First-principles data

Crystal  Space group  Theory  Remark  Formation energy [eV/atom]  experiment
Ti₈C₂N₃  C2/m, No. 12  PBEsol  -  -1.32  -
B20 PtAl  -  SCAN  -  -1.30  formation enthalpy = -47.95 kcal/mol (298 K)
Rb₃TcO₃  Cmcm, No. 63  r2SCAN  -  -1.51  -
C₁₄H₂₀N₂O  P1̄, No. 2  r2SCAN+rVV10  -  -0.12  -
Ca4ZrNb3N8  R-3m  r2SCAN  -  -1.47  -
LaGeAl₃  I4mm, No. 107  PBEsol  -  -0.41  -
CsSnI3  Pnma  LAK  it relaxed far from the starting structure  -1.01  -
double perovskite Ba₂NiWO₆  -  LDA  -  -2.64  -
K₃In₄Bi₄  I4/mmm, No. 139  LDA  -  -0.25  -
BiCuHfS₄  Imma, No. 74  r2SCAN  -  -0.96  -
CsSiBS₄  I4̄, No. 82  r2SCAN  -  -0.96  -
AgFeIr2  Fm-3m  HSE06  doubtful: it includes the strain energy of another functional's geometry  0.30  -
Ta₂AlW₆Ti₃  Imm2, No. 44  r2SCAN  -  -0.04  -
2H-AlN  -  RPA@r2SCAN  -  -1.61  formation enthalpy = -318 kJ/mol, or -1.648 eV/atom (298.15 K)
TaNb₂Si₂  P4/mbm, No. 127  r2SCAN  -  -0.69  -
Cs₂PbS₂  P2₁/c, No. 14  r2SCAN+rVV10  -  -1.08  -
CaTi2O4-type MgCr₂O₄  -  PBEsol  -  -2.17  MgCr2O4 (Fd-3m): formation enthalpy = -1784 kJ/mol (298.15 K, assessed experimental thermochemistry)
ZrInSn₂  P4/mmm, No. 123  r2SCAN  -  -0.12  -
LiBi  P6₃/mmc, No. 194  TPSS  -  -0.22  -
Ca₂Be₁₃N₁₀  C2, No. 5  r2SCANh  -  -1.17  -
Sc5Hf5Ge6  Amm2  r2SCAN  -  -0.81  -
6H-perovskite LiBa₃Ir₂O₉  -  r2SCAN  -  -2.00  -
TiSnSe₄  C2/m, No. 12  r2SCAN+D3(BJ)  -  -0.81  -
Pb₃SnTe₄  P4/mmm, No. 123  r2SCAN+rVV10  -  -0.43  -
Cd₂HgS₂Te  P3m1, No. 156  r2SCAN+D3(BJ)  -  -0.52  -
SrLa₂PbO₆  R3̄, No. 148  MACE-MPA-0 (machine-learned potential)  -  -2.69  -
Al₂SiTe  Pna2₁, No. 33  r2SCAN+rVV10  -  -0.17  -
Pt₂O₃  Cmmm, No. 65  r2SCAN  -  -0.47  -
RhBO3  R-3c  r2SCAN+rVV10  -  -1.81  -
YbSiF₇  P2₁, No. 4  r2SCAN  -  -3.73  -
MgTi3N  Pm-3m  SevenNet-0 (machine-learned potential)  -  -0.74  -
ZrTi₄HfN₆  P3m1, No. 156  PET-OMAD-S (machine-learned potential)  -  -1.93  -